DFT results

At the DFT (r2SCAN) level, AlPt3B (space group R-3c) shows a volume-normalized absorption cross section of a small nanosphere in water (400–700 nm) of 11 μm²/μm³ and a volume-normalized absorption cross section of a small nanosphere in water (700–1350 nm) of 5.7 μm²/μm³.

At the HSE06 + spin-orbit coupling level, n-type carriers in AgLa3O6 (space group P2/m) shows a max. power factor/τ (T = 300 K) of 8.6 ×10¹⁰ W/(m K² s), a max. power factor/τ (T = 600 K) of 18 ×10¹⁰ W/(m K² s) and a max. power factor/τ (T = 900 K) of 25 ×10¹⁰ W/(m K² s).

At the GW (G0W0 from r²SCAN) level, cadmium aluminum sulfide (space group R-3m) (on the lattice of MgAl2S4) shows a calculated band gap of 2.72 eV. When unstrained CdAl2S4 (I-4) is measured, the band gap is 3.82 eV (single crystal, 295 K, transmittance and reflectance).

According to r²SCAN+rVV10, PuScRbCl6 (space group P-31c) has a m*_DOS (electrons) of 8.5 m_e, an effective DOS Nc (T = 300 K) of 6.2e+20 cm^-3, a separation between the lowest conduction band and the next one of the same spin of 0.00 eV, a ΔE from CBM to opposite-spin CBM of 0.28 eV, an effective hole mass of 33 m_e and a density-of-states mass md* for holes of 18 m_e.

According to hybrid DFT (HSE06), D022 VPd3 (space group I4/mmm) (+1% biaxial strain in the (001) plane) (remark: doubtful: the run may have ended in a false, metastable or unconverged electronic or spin state) has a magnetic moment per atom of 0.60 Bohr magnetons per atom.

According to DFT (r2SCAN), Mo2Nb6Ta (space group C2/m) has an interband imaginary permittivity ε″ at 3 eV of 20 and an interband imaginary permittivity ε″ at 5 eV of 20.

At the DFT (r2SCAN) level, Sm2Bi2Ti3O12 (space group I4/mmm) shows a me* of 0.69 m_e.

At the r²SCAN+rVV10 level, CaK4Br6 (space group R-3c) shows an average Bader charge of K of 0.85 e, an average Bader charge of Ca of 1.53 e and an average Bader charge of Br of -0.82 e.

According to DFT (r2SCAN), ordered In0.75Ga0.25 (space group Cmcm) has a ⟨V_Bader⟩(In) of 25.2 Å3 and a ⟨V_Bader⟩(Ga) of 21.6 Å3.

At the DFT (r2SCAN) level, the (001) surface of NaYO2 (space group C2/c) (ending in O over NaY) shows a position of filled surface states above the valence band edge of 0.45 eV, a bulk CBM minus lowest unoccupied surface-state energy of 1.05 eV and a direction-averaged surface stress (tensile positive) of 1.5 N/m.

At the DFT (r2SCAN) level, CaRbCsFI3 (space group Imm2) shows a density of 3.900 g/cc, a nearest-neighbor distance averaged over all atoms of 3.079 Å, a unit-cell parameter a of 4.445 Å, a unit-cell parameter b of 6.291 Å, a unit-cell parameter c of 20.05 Å and a mean F-site bond distance (CN = 2) of 2.223 Å.

At the DFT-PBEsol level, NiAs-type scandium monotelluride shows a density of electronic states g(E) within roughly 0.2 eV on either side of the Fermi level of 0.767 states/eV per atom, an average Fermi velocity of 3.446 10⁵ m/s, a ħω_p (directional average) of 3.219 eV, an ωp (basal plane) of 2.924 eV, a c-axis unscreened plasma energy of 3.740 eV and a ⟨ρλ⟩ (orientational average) of 17.52 10⁻¹⁶ Ω m².

At the hybrid DFT (HSE06) level, the random-alloy phase of Cu2Cd0.1Zn0.9GeTe4 (space group I-42m) shows a calculated band gap of 0.41 eV.

At the DFT (r2SCAN) level, InAu2LaO4 (space group Pbcn) shows a calculated Eg^dir of 2.19 eV.

According to r²SCAN+rVV10 with HSE06 band edges, interstitial H in Hg2ZnTe3 (space group Cc) has a transition level ε(0/1+) measured from the VBM of 0.66 eV and a transition level ε(0/1+) measured down from the CBM of 0.00 eV.

According to r²SCAN+U, Fe2AcYO6 (space group Cm) has a hull distance of 47 meV/atom, a density of 7.19 g/cc and a formation enthalpy with spin-orbit coupling of -2.811 eV/atom.

At the DFT (r2SCAN) level, Ga5Ba2Ge3 (space group P-4m2) shows a reflectance at 450 nm of 61 %, a reflectance at 550 nm of 60 %, a reflectance at 633 nm of 59 % and a reflectance at 650 nm of 59 %.

At the DFT (r2SCAN) level, In3IrCa (space group Pnma) shows a density of states at the Fermi energy including spin-orbit interaction of 0.50 per eV per atom.

According to r²SCAN+U+rVV10, RbLiMn2I8 (space group P-3) has a cell volume per atom of 37.7 Å³/atom.

At the optB88-vdW level, HgGeSb2 (space group R-3m) (on the lattice of InGeSb2) shows a lowest optical-branch frequency at the BZ center (negative for an imaginary mode) of 64.33 1/cm.

At the DFT (r2SCAN) level, lithium ytterbium sulfide (space group R-3m) shows a cell volume per atom of 19.7 Å³/atom.

At the DFT (r2SCAN) level, NbPd8Zn2 (space group C2/m) shows a ⟨V_Bader⟩(Nb) of 12.6 Å3, a ⟨V_Bader⟩(Pd) of 15.9 Å3 and a ⟨V_Bader⟩(Zn) of 11.4 Å3.

According to hybrid DFT (HSE06), the (110) surface of Sc4C3 (space group I-43d) (top layer a half layer of C, then C and Sc, from the bulk band edges) has a surface electron affinity of 2.66 eV.

At the DFT (r2SCAN) level, NiRu2Te6 (space group P-3) shows a formation enthalpy of -0.30 eV/atom.